Calculated properties

## NaSr3Sb2H [Immm]
r2SCAN+rVV10 results
computed least direct gap: 1.30 eV
computed band gap with spin-orbit coupling: 1.13 eV

## tetragonal Fr2VCl5 [P4/mmm]
r2SCAN+U+rVV10 results
computed least direct gap: 1.77 eV
computed band gap with spin-orbit coupling: 1.66 eV

## orthorhombic HfO2 (hafnium dioxide) [Pbcn]
HSE06 results
computed least direct gap: 5.94 eV
computed band gap with spin-orbit coupling: 5.91 eV
computed least direct gap with spin-orbit coupling: 5.93 eV
measured: HfO2 (monoclinic, P21/c): smallest direct gap = 5.61 eV (powder, 300 K, diffuse reflectance); HfO2 (phase not stated): band gap = 5.68 eV (approximate value)

## NpBr4 [P2/c]
HSE06 results
computed least direct gap: 2.36 eV

## Ca2Al2O5 [Ima2]
HSE06 results
computed least direct gap: 5.33 eV

## tetragonal K2MnBr4Cl2 [I4/mmm]
HSE06 results
computed least direct gap: 1.13 eV

## orthorhombic CuClF [Pmmn]
r2SCAN+U+rVV10 results
computed least direct gap: 1.86 eV

## trigonal HgO (mercury oxide) [P3221]
HSE06 results
computed least direct gap: 2.60 eV
computed band gap with spin-orbit coupling: 2.41 eV
computed least direct gap with spin-orbit coupling: 2.61 eV
measured: HgO (montroydite, Pnma): band gap = 1.9 eV

## monoclinic C8H16N4O2 [P21/c]
HSE06 results
computed least direct gap: 6.15 eV
computed band gap with spin-orbit coupling: 6.15 eV